DFT results

crystal, symmetry, theory, bulk modulus B [GPa], measured
Co2RhS4, "Imma, #74", DFT (r2SCAN), 106, -
NiWO4, C2/m, r²SCAN+U, 146, "NiWO4 (monoclinic wolframite, P2/c): bulk modulus 137 GPa (powder, high-pressure synchrotron XRD)"
Ir3Zn5, "Cmmm, #65", DFT (r2SCAN), 194, -
Ta, "Im-3m, #229", DFT-LDA, 219, "bulk modulus 192 GPa (bcc, Vinet fit, Ar pressure medium, high-pressure XRD)"
Be2CuAlTe4, "I-42m, #121", DFT (PBEsol), 59, -
CaHfSb2, "R-3m, #166", PET-OMat-S (machine-learned potential), 57, -
Mg2TiAl5, "I4/mmm, #139", DFT (r2SCAN), 84, -
Mg5Pt, "P-62m, #189", DFT (r2SCAN), 64, -